PBEsol predicts that Nb2Ni5Pd5 in Pmmm has a formation energy of -0.24 eV per atom.
r2SCAN gives La2Al2GeS8 in Cmc21 a hole mass (along c) of 1.0 m_e and a hole mass (along b) of 1.2 m_e.
r2SCAN+U gives Sr2CoO3Cl in P21/m a volume of 15.7 Å³ per atom. In the lab, Sr2CoO3Cl (P4/nmm) shows a volume of 15.57 Å³/atom (diffraction).
r2SCAN with HSE06 band edges gives the point defect Li_{Sr} in Sr5Ga6O14 in P21/c (crystallographic site 4e, x/a = 0.16, y/b = 0.09, z/c = 0.47) (remark: further charges may be stable) a transition level above valence band (0/-1) of 1.35 eV and a transition level below conduction band (0/-1) of 3.41 eV.
r2SCAN+rVV10 with HSE06 band edges gives the LiCl (100)/Cu3NbSe4 (100) heterointerface a valence offset (film less substrate) of -3.22 eV and a conduction offset (film less substrate) of 2.52 eV.
r2SCAN+rVV10 predicts that CrV2Se4S2 in P3m1 has a formation energy of -0.76 eV per atom.
r2SCAN predicts that V6W3Mo in P21/m has a net spin moment (with spin-orbit coupling) of 1.68 μB per formula unit.
r2SCAN + SOC predicts that free holes in BaAs2P in C2/m (remark: The undoped crystal's own electrons and holes change the coefficient by 10 μV/K or more up to 10¹⁸ per cm³ at 600 K and up to 10¹⁹ at 900 K, and the second set's often at heavier doping and lower temperature too. Those values, of which some even have their sign reversed, hang on the gap, and on giving electrons and holes the same relaxation time. r2SCAN usually makes a gap too narrow. HSE06 gives these bands a gap of 0.91 eV) has a Seebeck coefficient at 900 K (doping 1e+18 per cm³) of -64 μV/K, a Seebeck coefficient at 900 K (doping 1e+19 per cm³) of 365 μV/K, a Seebeck coefficient at 900 K (doping 1e+20 per cm³) of 266 μV/K and a Seebeck coefficient at 900 K (doping 1e+21 per cm³) of 115 μV/K.
r2SCAN gives YScRuPt in P4mm (remark: metallic, and in good metals electrons carry most of the heat) a bulk over shear modulus of 2.29, a longitudinal sound speed of 4.73 km/s, a transverse sound speed of 2.49 km/s, a mean sound speed of 2.78 km/s, a Debye temperature of 313 K and a minimum lattice thermal conductivity of 0.77 W/(m K).
r2SCAN+rVV10 predicts that Ba2OTe in Cmcm has a field gradient Vzz (O) of 1.03 ×10²¹ V/m², a field gradient's asymmetry (O) of 0.72, a quadrupole coupling size (O) of 0.636 MHz, a highest NQR line (O) of 0.176 MHz, a field gradient Vzz (Te) of -9.17 ×10²¹ V/m² and a field gradient's asymmetry (Te) of 0.85.
r2SCAN predicts that Ba2H3F in Pmc21 has an electron effective mass of 1.00 electron masses.
r2SCAN+rVV10 with HSE06 band edges predicts that the ZnTe (110)/AlSb (110) heterointerface has a valence offset (film less substrate) of -0.378 eV and a conduction offset (film less substrate) of 0.102 eV.
r2SCANh gives K2Pt4SeS5 in Cm (constrained to the Rb2Pt4SeS5 lattice) a theoretical smallest direct gap of 2.092 eV.
r2SCAN predicts that YCoIrB2 in I-4m2 (remark: metallic, and in good metals electrons carry most of the heat) has a bulk over shear modulus of 1.34, a longitudinal sound speed of 5.55 km/s, a transverse sound speed of 3.39 km/s, a mean sound speed of 3.75 km/s, a Debye temperature of 475 K and a minimum lattice thermal conductivity of 1.2 W/(m K).
r2SCAN with HSE06 band edges predicts that Ge vacancy in Zn2GeSiP4 in I-4 (remark: further charges may be stable) has an emission width at 300 K (electron capture at charge +1) of 0.37 eV.
optB86b-vdW gives the point defect Cu_{Pd}^{0} (site 1 of 7) in Pd14CuBi in Amm2 (32-atom host supercell) a density of states within about 0.4 eV of the Fermi level of 1.308 states/eV per atom.
r2SCAN+rVV10 predicts that NaAgOsBr6 in P-31c has an energy above hull of 45 meV/atom, a cohesive energy of 2.99 eV/atom and a density of 5.50 g/cm³.
r2SCAN+rVV10 gives BiIn2SbTe4 in P2/m (at 300 kelvin) a frequency below which heat is carried (50%) of 35 cm-1 and a frequency below which heat is carried (90%) of 77 cm-1.
PBEsol+DMFT gives Fe5Ge in Cmmm a largest lasting moment of a d shell in the paramagnet of 2.246 μB and a largest instantaneous moment of a d shell of 2.569 μB.
MACE-MPA-0 (machine-learned potential) gives ScAgCu2F8 in I-4 a volume of 12.9 Å³ per atom.
r2SCAN+U predicts that Na3GaCr2O6 in C2/m has a magnetic moment of 0.00 μB per atom.
r2SCAN gives the 189Os Mössbauer spectrum of Cs3RbOs2O8 in P-3m1 an isomer shift against a source of ¹⁸⁹Ir (Os) of -1.53 mm/s.
r2SCAN + SOC predicts that tungstenite (WS2) in P63/mmc (remark: The undoped crystal's own electrons and holes change the coefficient by 10 μV/K or more up to 10¹⁸ per cm³ at 900 K, and the second set's often at heavier doping and lower temperature too. Those values hang on the gap, and on giving electrons and holes the same relaxation time. r2SCAN usually makes a gap too narrow. HSE06 gives these bands a gap of 1.60 eV) has a undoped conductivity over relaxation time (600 K) of 0.00010 ×10¹⁸ per Ω m s and a undoped conductivity over relaxation time (900 K) of 0.0085 ×10¹⁸ per Ω m s.
r2SCAN gives MnFe14Ge in Cmmm a formation energy of 0.00 eV per atom.
r2SCAN+U predicts that CeScO3 in Pnma has a bulk modulus of 169 GPa. In the lab, CeScO3 (Pnma) shows a bulk modulus of 177 GPa (orthorhombic perovskite, 300 K, synchrotron powder XRD).
r2SCAN+U gives Y2MnFeO6 in P21/c a density of 5.65 g/cm³ and an energy above competing phases of 20 meV/atom.
r2SCAN+U predicts that VF3 in P21/c has an electrons per atom (filled shells, V 3d) of 2.9, a band centre from the valence band top (filled shells, V 3d) of -2.69 eV, an electrons per atom (filled shells, F 2p) of 5.6 and a band centre from the valence band top (filled shells, F 2p) of -5.23 eV.
r2SCAN predicts that the 119Sn Mössbauer spectrum of BaNiRhSn2 in I-4m2 has an isomer shift against CaSnO3 or SnO2 (Sn) of 1.89 mm/s, a quadrupole splitting (Sn) of -1.09 mm/s, a field gradient Vzz (Sn) of 12.8 ×10²¹ V/m² and a field gradient's asymmetry (Sn) of 0.45.
r2SCAN+rVV10 predicts that In3AsP2 in Cc (at 300 kelvin) has a lattice thermal conductivity of 32 W/(m K), an isotopically pure lattice thermal conductivity of 32 W/(m K), a lattice thermal conductivity in 100 nm grains of 7.0 W/(m K), a lattice thermal diffusivity of 22 mm²/s, an isochoric heat capacity of 1.45 MJ/(m³ K) and a heat capacity weighted anharmonic linewidth percent of frequency of 0.68.
r2SCAN with HSE06 band edges predicts that the point defect V_{S} in orthorhombic Cu2ZnSiS4 (Wyckoff position 4b at (0.24, 0.83, 0.87)) (remark: further charges may be stable) has a zero phonon line (hole capture at charge -1) of 1.54 eV, a relaxation energy (hole capture at charge -1) of 0.33 eV, an emission peak if radiative (hole capture at charge -1) of 1.22 eV and an emission width at 300 K (hole capture at charge -1) of 0.32 eV.
r2SCAN gives DyThNi4 in Pmmm a formation energy of -0.37 eV per atom.
r2SCAN+D3(BJ) predicts that InGa3N4 in I-42m has a static dielectric constant of 10.8.